r2SCAN+rVV10 gives europium indium arsenide (EuIn2As2) (space group P63/mmc, no. 194) (remark: the magnetic order is undecided) a max. atomic moment of 6.85 μB, a saturation magnetisation μ_0M_s of 0.60 T, a magnitude of the spin polarisation of the Fermi-level density of states of 85 % and an energy change from FM to the most stable non-FM ordering of 1 meV per magnetic atom. As measured, it has a saturation moment per atom of 1.4 μB (hexagonal, single crystal, in a saturating field, 5 K, SQUID magnetisation).
DFT (PBEsol) gives Ti2Pt2GeSi (space group P-4m2, no. 115) (+2.25% shear strain between [001] and [110]) an average nearest-neighbor distance of 2.528 Å, a minimum first-shell distance around Ti of 2.514 Å and a distance from Ti to its farthest first-shell neighbor of 2.582 Å.
r2SCAN meta-GGA predicts that Y2MgSn2 (space group P4/mbm) has a K0 of 66 GPa.
r2SCAN+rVV10 predicts that BiBTeO5 (space group P1, no. 1) has a net magnetic moment μ of 0.00 μB per atom.
r2SCAN+rVV10 predicts that Tl4TeO5 (space group P-1) has a density of 9.45 g/cm3 and an energy of cohesion of 3.57 eV atom⁻¹.
DFT (PBE) gives sodium orthoborate (Na3BO3) (space group P63/m, no. 176) a cell volume per atom of 12.7 A^3/atom. When Na3BO3 (P21/c) is measured, the volume is 12.18 Å³/atom (diffraction).
r2SCAN meta-GGA predicts that zinc manganite (ZnMn2O4) (space group Fddd, no. 70) has a density of 5.28 g/cm3, a decomposition energy (negative if stable) of -29 meV/atom and an energy of cohesion of 4.75 eV atom⁻¹. In experiments on ZnMn2O4 (hetaerolite, I41/amd), the density is 5.23 g/cm³ (calculated from X-ray cell).
DFT-LDA predicts that Ag2PtCl6 (space group P-31m) has a net magnetic moment μ of 0.00 μB per atom.
r2SCAN meta-GGA gives Li3Be2I7 (space group C2/m) a net magnetic moment μ of 0.00 μB per atom.
HSE06 hybrid DFT predicts that lead platinum iodide (Pb2PtI6) (space group C2/m, no. 12) has a calculated smallest direct gap of 1.97 eV.
DFT (PBEsol) gives hafnium nickel germanide (HfNiGe) (space group F-43m, no. 216) (on the lattice of TiNiGe) a calculated bandgap of 0.69 eV.
PBEsol with the coupling to phonons predicts that lanthanum thorium antimonide (LaThSb2) (space group R-3m, no. 166) has a linear specific heat coefficient of 5.64 mJ/(mol K²).
r2SCAN meta-GGA gives strontium platinum hydride (Sr2PtH4) (space group I4/mmm, no. 139) a net magnetic moment μ of 0.00 μB per atom.
r2SCAN+rVV10 gives the Ba-Hg-In compound Ba3Hg10In (space group Immm, no. 71) a plasma frequency maximized over polarization directions of 3.32 eV and a plasma frequency anisotropy (ωp,max − ωp,min) of 0.78 eV.
r2SCAN meta-GGA gives the Ti-Co-Al compound TiCoAl5 (space group P4/mmm, no. 123) a cell volume per atom of 15.1 A^3/atom.
HSEsol gives neodymium silver telluride (NdAgTe2) (space group P-3m1, no. 164) a cell volume per atom of 29.2 A^3/atom.
r2SCAN meta-GGA gives ZrCoGe (space group Pnma) a max. atomic moment of 1.18 μB, a saturation magnetisation μ_0M_s of 0.00 T, a magnitude of the spin polarisation of the Fermi-level density of states of 0.0 % and an energy change from FM to the most stable non-FM ordering of -10 meV per magnetic atom.
r2SCAN+D3(BJ) predicts that a sheet of MoSSe (space group Cm) (2 layers) has a cleaving energy of 0.45 J/m².
DFT-LDA predicts that the Rh-Co compound RhCo (space group C2/m, no. 12) (remark: doubtful: it includes the strain energy of another functional's geometry) has an E_f of 0.08 eV atom⁻¹.
HSE06 hybrid DFT gives orthorhombic cesium tin bromide a calculated bandgap of 2.76 eV.
r2SCAN meta-GGA predicts that strontium beryllium germanide (SrBeGe) (space group P63/mmc, no. 194) has an E_f of -0.45 eV atom⁻¹.
r2SCAN meta-GGA gives PbTiO3 (space group Imma) (no spin) a density of 8.25 g/cm3 and an energy of cohesion of 5.72 eV atom⁻¹. In experiments on PbTiO3 (P4mm), the density is 7.9 g/cm³ (single crystal).
EAM (force field) gives the Ta-Ti-Mo compound TaTiMo (space group P3m1, no. 156) a K0 of 170 GPa.
r2SCAN meta-GGA predicts that rubidium beryllium manganese fluoride (Rb2BeMnF6) (space group Fm-3m, no. 225) has a net magnetic moment μ of 0.00 μB per atom.